DFT results

[r2SCAN+rVV10] orthorhombic WF₆: average Bader volume per W atom = 8.1 Å3, average Bader volume per F atom = 14.4 Å3
[hybrid DFT (HSE06)] BaScGeF (P4/nmm), +2% biaxial strain in the (110) plane: calculated minimum vertical band gap = 1.387 eV
[DFT (LDA)] Al6PAs5 (P3m1) (remark: doubtful: it includes the strain energy of another functional's geometry): heat of formation = -0.51 eV/atom
[DFT (r2SCAN)] Yb₃AuIn₃Ge₂ (ytterbium gold indium germanide) (P6̄2m, No. 189): CIE L* = 81, CIELAB a* = -1, CIELAB yellow-blue coordinate b* = 2, chroma C* = 2
[r2SCAN+rVV10] MgGa₂TeSe₃ (P1, No. 1): second-order elastic constant C24 = -4.6 GPa, second-order elastic constant C25 = -1.5 GPa, second-order elastic constant C26 = 0.9 GPa, second-order elastic constant C34 = -3.0 GPa, second-order elastic constant C35 = -3.7 GPa, second-order elastic constant C36 = 0.2 GPa
[DFT (r2SCAN)] Ta-Rh-Al compound TaRh₃Al₂ (P4/mmm, No. 123): electron-phonon coupling parameter λep = 0.32, partial λ of the lowest three phonon branches relative to λ_tot = 72 %, SC transition temperature (Tc) = 0.00 K, anisotropic superconducting transition temperature = 1.1 K, electronic specific heat coefficient γ including electron-phonon enhancement = 5.5 mJ/(K² mol of formula units), density of states at the Fermi level for both spins = 0.30 per eV per atom
[DFT (r2SCAN)] K₆NpO₆ (potassium neptunium oxide) (R3̄, No. 148): closest Np–O contact distance = 2.10 Å, closest K–O contact distance = 2.62 Å
[revTPSS] theta-CuAl2 (I4/mcm): bulk modulus K = 112 GPa; vs experimental value: bulk modulus 117 GPa (powder, equation of state fit)